First-principles data

L12 PdAu3 by DFT-r2SCAN -> hull distance 7 meV per atom, cohesive energy per atom 3.68 eV/atom, DOS(EF) 0.32 per eV per atom, bare electronic specific heat coefficient γ 3.00 mJ/(mol K²), crystallographic density Dx 17.21 g/cm^3, formation enthalpy with spin-orbit coupling -0.094 eV/atom; vs experiment: PdAu3 (alloy, Fm-3m): formation enthalpy = -32 kJ/mol (298 K, direct reaction calorimetry)
YAgGa (space group No. 187) by DFT-r2SCAN -> hull distance 15 meV per atom, cohesive energy per atom 3.83 eV/atom, DOS(EF) 0.33 per eV per atom, bare electronic specific heat coefficient γ 2.37 mJ/(mol K²), crystallographic density Dx 7.00 g/cm^3
Sr2ScPt4Zn3 (space group No. 115) by DFT-r2SCAN -> hull distance 47 meV per atom, cohesive energy per atom 4.32 eV/atom, DOS(EF) 0.51 per eV per atom, bare electronic specific heat coefficient γ 12.1 mJ/(mol K²), crystallographic density Dx 9.86 g/cm^3, formation enthalpy with spin-orbit coupling -0.812 eV/atom
CrIrPt (space group No. 107) by DFT-r2SCAN -> hull distance 77 meV per atom, cohesive energy per atom 5.71 eV/atom, DOS(EF) 0.53 per eV per atom, bare electronic specific heat coefficient γ 3.75 mJ/(mol K²), crystallographic density Dx 17.29 g/cm^3, formation enthalpy with spin-orbit coupling -0.269 eV/atom
La3Pt2Ga3 (space group No. 63) by DFT-r2SCAN -> hull distance 52 meV per atom, cohesive energy per atom 4.95 eV/atom, DOS(EF) 0.66 per eV per atom, bare electronic specific heat coefficient γ 12.48 mJ/(mol K²), crystallographic density Dx 8.63 g/cm^3, formation enthalpy with spin-orbit coupling -0.986 eV/atom
Ti3Ru2Pt (space group P4/mmm) by DFT-r2SCAN -> hull distance 73 meV per atom, cohesive energy per atom 6.21 eV/atom, DOS(EF) 0.80 per eV per atom, bare electronic specific heat coefficient γ 11.28 mJ/(mol K²), crystallographic density Dx 10.1 g/cm^3, formation enthalpy with spin-orbit coupling -0.820 eV/atom
FeAsSe (space group No. 31) by DFT-r2SCAN -> hull distance 50 meV per atom, cohesive energy per atom 3.59 eV/atom, DOS(EF) 0.09 per eV per atom, bare electronic specific heat coefficient γ 0.60 mJ/(mol K²), crystallographic density Dx 7.14 g/cm^3; vs experiment: FeAsSe (arsenopyrite type, P21/c): density = 7.24 g/cm³ (298 K, X-ray density)
Sr4IrSn8 (space group No. 25) by DFT-r2SCAN -> hull distance 128 meV per atom, cohesive energy per atom 3.58 eV/atom, DOS(EF) 0.46 per eV per atom, bare electronic specific heat coefficient γ 14.2 mJ/(mol K²), crystallographic density Dx 6.35 g/cm^3, formation enthalpy with spin-orbit coupling -0.477 eV/atom
Y6C3Cl5 (space group C2/m) by DFT-r2SCAN -> hull distance 0.0 meV per atom, cohesive energy per atom 5.56 eV/atom, DOS(EF) 0.16 per eV per atom, bare electronic specific heat coefficient γ 5.3 mJ/(mol K²), crystallographic density Dx 4.17 g/cm^3
V4Ni15Cu (space group No. 123) by DFT-r2SCAN -> hull distance 33 meV per atom, cohesive energy per atom 4.76 eV/atom, DOS(EF) 0.64 per eV per atom, bare electronic specific heat coefficient γ 30.4 mJ/(mol K²), crystallographic density Dx 8.77 g/cm^3
LaMg8Zn4 (space group No. 139) by DFT-r2SCAN -> hull distance 0.0 meV per atom, cohesive energy per atom 1.98 eV/atom, DOS(EF) 0.30 per eV per atom, bare electronic specific heat coefficient γ 9.2 mJ/(mol K²), crystallographic density Dx 3.74 g/cm^3
Sc4GeAsSe2 (space group No. 10) by DFT-r2SCAN -> hull distance 0.0 meV per atom, cohesive energy per atom 5.10 eV/atom, DOS(EF) 0.25 per eV per atom, bare electronic specific heat coefficient γ 4.72 mJ/(mol K²), crystallographic density Dx 4.87 g/cm^3
Li4PaO5 (space group No. 87) by DFT-r2SCAN -> hull distance 63 meV per atom, cohesive energy per atom 5.25 eV/atom, DOS(EF) 0.33 per eV per atom, bare electronic specific heat coefficient γ 7.7 mJ/(mol K²), crystallographic density Dx 5.49 g/cm^3, formation enthalpy with spin-orbit coupling -2.594 eV/atom
Ti2Rh3Zn2 (space group C2/m) by DFT-r2SCAN -> hull distance 88 meV per atom, cohesive energy per atom 4.78 eV/atom, DOS(EF) 0.37 per eV per atom, bare electronic specific heat coefficient γ 6.02 mJ/(mol K²), crystallographic density Dx 8.79 g/cm^3
Ba2CuAu6Bi (space group No. 12) by DFT-r2SCAN -> hull distance 122 meV per atom, cohesive energy per atom 3.53 eV/atom, DOS(EF) 0.34 per eV per atom, bare electronic specific heat coefficient γ 8.0 mJ/(mol K²), crystallographic density Dx 11.07 g/cm^3, formation enthalpy with spin-orbit coupling -0.433 eV/atom
La4ZnTe3 (space group No. 65) by r2SCAN+rVV10 -> hull distance 28 meV per atom, cohesive energy per atom 4.70 eV/atom, DOS(EF) 0.49 per eV per atom, bare electronic specific heat coefficient γ 9.28 mJ/(mol K²), crystallographic density Dx 6.31 g/cm^3, formation enthalpy with spin-orbit coupling -1.430 eV/atom